Computed values

Q: What does DFT (PBEsol) give for Hf2W2CN2 (space group Imm2)?
A: The Debye temperature ΘD from the average sound velocity is 449.2 K.

Q: What does r2SCAN meta-GGA give for the chlorine interstitial (Cl_i) in Pt3Si2 (space group Cmcm, No. 63) (remark: with the framework broken)?
A: The Cl–host binding energy for a single guest atom is -2.08 eV.

Task: estimate the r2SCAN meta-GGA result for InGa2Al (space group Pmmm, No. 47).
Answer: size of the Ga NMR quadrupolar coupling CQ 6.91 MHz, highest ν_NQR(Ga) 3.63 MHz, principal EFG component Vzz at the Al site 0.60 ×10²¹ V/m², (Vxx − Vyy)/Vzz at the Al site 0.41, size of the Al NMR quadrupolar coupling CQ 2.13 MHz and highest ν_NQR(Al) 0.620 MHz

Q: What does r2SCAN+U+rVV10 give for MoC4O4F6 (space group P-1, No. 2)?
A: The vibrational free energy at 50 K is 106 meV atom⁻¹, the vibrational free energy at 100 K is 103 meV atom⁻¹, the vibrational free energy at 200 K is 93 meV atom⁻¹, the vibrational free energy at 298 K is 76 meV atom⁻¹, the vibrational free energy at 600 K is -4 meV atom⁻¹ and the vibrational free energy at 1000 K is -159 meV atom⁻¹.

Q: What does r2SCAN meta-GGA give for LaZn6 (space group Pnma, No. 62)?
A: The electron occupation of the 5d subshell per lanthanum atom is 3.3, the DOS-weighted average of E − EF over occupied La 5d states is -2.49 eV, the electron occupation of the 4f subshell per lanthanum atom is 0.2, the DOS-weighted average of E − EF over occupied La 4f states is -1.66 eV, the electron occupation of the 3d subshell per zinc atom is 10 and the DOS-weighted average of E − EF over occupied Zn 3d states is -7.70 eV.

Q: What does r2SCAN meta-GGA give for SrPd2As2 (space group P4/mmm, No. 123)?
A: The computed Eg is 0.00 eV.
As measured, SrPd2As2 (I4/mmm) has a band gap of 0 eV (a metal, no gap).

Q: What does r2SCAN meta-GGA give for Ga2AlP3 (space group Cmc21)?
A: The volume is 20.4 Å³ per atom.

Q: What does r2SCAN meta-GGA give for Y3Ga4Ge2 (space group P-62m, No. 189)?
A: The volume is 20.3 Å³ per atom.

Q: What does revTPSS give for orthorhombic perovskite sodium magnesium fluoride?
A: The bulk modulus is 70 GPa.
In the lab, it shows a bulk modulus of 75.7 GPa (orthorhombic perovskite, single crystal, 298 K, adiabatic).

Q: What does r2SCAN meta-GGA give for a (112) slab of YNiGa4 (space group Cmcm, No. 63) (terminated by Ga over Ni)?
A: The vertical relaxation of surface gallium (negative towards the centre of the slab) is -0.09 angstrom.

Task: estimate the r2SCAN+rVV10 with HSE06 band edges result for monoclinic HfTe3(10-1)/orthorhombic HfGeTe4(010) (remark: this method failed a lab check: a barrier's change between two metals on one substrate).
Answer: electron injection barrier 0.44 eV and hole injection barrier 0.21 eV

Q: What does LDA+U give for CdZrSeO6 (space group P312, No. 149)?
A: The elastic stiffness c13 is 75.57 GPa, the elastic stiffness c33 is 146.3 GPa, the elastic stiffness c44 is 29.93 GPa, the Hill-averaged Poisson ratio is 0.350, the longitudinal wave velocity of the polycrystalline aggregate is 5.761 km s⁻¹ and the polycrystalline transverse sound velocity is 2.766 km s⁻¹.

Q: What does r2SCAN meta-GGA give for ZrNb2Al5 (space group I4/mmm, No. 139)?
A: The free-carrier plasma frequency is 3.85 eV, the rms Fermi velocity ⟨v_F²⟩^(1/2) is 5.02 ×10⁵ m/s, the ρ·λ is 18.2 ×10⁻¹⁶ Ω m², the minimum plasma energy ħω_p is 2.66 eV, the highest plasma frequency ωp in any direction is 4.32 eV and the resistivity–mean free path product along the best axis is 15.1 ×10⁻¹⁶ Ω m².

Task: estimate the r2SCAN+U result for Np2ClF6 (space group Immm).
Answer: interband part of Im ε(ω) at a photon energy of 0.5 eV 0.02, interband part of Im ε(ω) at a photon energy of 0.75 eV 0.05, interband part of Im ε(ω) at a photon energy of 1 eV 0.12, interband part of Im ε(ω) at a photon energy of 1.25 eV 0.27, interband part of Im ε(ω) at a photon energy of 1.5 eV 0.02 and interband part of Im ε(ω) at a photon energy of 2 eV 0.05

Q: What does r2SCAN+SOC give for p-type conduction in AuO (space group C2/c, No. 15) (remark: The undoped crystal's own electrons and holes change the coefficient by 10 μV/K or more up to 10²⁰ per cm³ at 300 K, up to 10²¹ at 600 K and up to 10²¹ at 900 K, and the second set's often at heavier doping and lower temperature too. Those values, of which some even have their sign reversed, hang on the overlap, and on giving electrons and holes the same relaxation time. r2SCAN can close a real gap. HSE06 gives these bands a gap of 0.08 eV)?
A: The S at carrier concentration 1e+18 cm⁻³ and T = 300 K is -4 μV/K, the S at carrier concentration 1e+19 cm⁻³ and T = 300 K is -3 μV/K, the S at carrier concentration 1e+20 cm⁻³ and T = 300 K is 0 μV/K and the S at carrier concentration 1e+21 cm⁻³ and T = 300 K is 32 μV/K.

Task: estimate the r2SCAN+rVV10 result for the (100) surface of MnTe (space group F-43m) (remark: may be polar).
Answer: specific surface energy 1.52 J m⁻²

Q: What does r2SCAN meta-GGA give for Pd2MnGa (space group Fm-3m) (at 10 GPa)?
A: The volume is 13.8 Å³ per atom.

Q: What does r2SCAN meta-GGA give for Sc2AuAlC (space group P4/mmm, No. 123)?
A: The modulus of rigidity is 76.7 GPa, the elastic modulus (E) is 192 GPa, the Poisson's ratio (μ) is 0.25, the density ρ is 6.72 g/cm^3, the K is 127 GPa and the universal elastic anisotropy (AU) is 0.10.

Task: estimate the r2SCAN+rVV10 result for CsHgNbCl6 (space group P312).
Answer: formation energy from the elements -1.53 eV/atom

Q: What does r2SCAN meta-GGA give for Sc2AuN (space group Cmcm, No. 63)?
A: The principal EFG component Vzz at the N site is -0.33 ×10²¹ V/m², the (Vxx − Vyy)/Vzz at the N site is 0.04, the size of the N NMR quadrupolar coupling CQ is 0.163 MHz and the highest ν_NQR(N) is 0.124 MHz.

Q: What does r2SCAN meta-GGA give for Tc3CO (space group P-3m1, No. 164)?
A: The formation energy from the elements is -0.53 eV/atom.

Q: What does r2SCAN+U give for Li2Fe2NpO6 (space group C2/m, No. 12)?
A: The energy above the convex hull is 133 meV atom⁻¹, the density ρ is 6.16 g/cm^3 and the ΔEf with SOC is -2.341 eV/atom.

Task: estimate the r2SCAN+rVV10 result for Tl2AgSbCl6 (space group P21/c, No. 14).
Answer: mean Tl Bader volume 31.0 Å^3, mean Ag Bader volume 18.5 Å^3, mean Sb Bader volume 18.3 Å^3 and mean Cl Bader volume 29.6 Å^3

Task: estimate the r2SCAN+rVV10 result for a trigonal Pr2O2Se(01-11)/tetragonal CuGaS2(101) stack.
Answer: separation work 0.580 J m⁻², minimum atom–atom distance between film and substrate 1.94 angstrom and interfacial dipole -0.655 eV